Computed values

- zinc hexafluorogermanate (R-3): r²SCAN upper limit of the phonon spectrum 695 cm⁻¹, highest long-wavelength LO phonon frequency ω_LO 690 cm⁻¹, average phonon wavenumber 315 cm⁻¹, T_D derived from the average phonon frequency 604 K, widest phononic band gap 54 cm⁻¹, zero-point energy correction 58.5 meV per atom
- kagome iron germanide: r²SCAN upper limit of the phonon spectrum 326 cm⁻¹, average phonon wavenumber 189 cm⁻¹, T_D derived from the average phonon frequency 362 K, widest phononic band gap 0 cm⁻¹, zero-point energy correction 35.1 meV per atom, specific heat at constant volume at 298 K 0.360 J/g·K; vs measured: FeGe (cubic B20, P213): Debye temperature = 390 K (single crystal, calorimetric, low-temperature specific heat)
- Ba4NiO8Sb (Cmmm): r2SCAN+U upper limit of the phonon spectrum 668 cm⁻¹, average phonon wavenumber 272 cm⁻¹, T_D derived from the average phonon frequency 521 K, widest phononic band gap 0 cm⁻¹, zero-point energy correction 50.5 meV per atom, specific heat at constant volume at 298 K 0.344 J/g·K
- C5H8N2S (Cmcm): r2SCAN+rVV10 (remark: has imaginary modes) upper limit of the phonon spectrum 3248 cm⁻¹, highest long-wavelength LO phonon frequency ω_LO 3248 cm⁻¹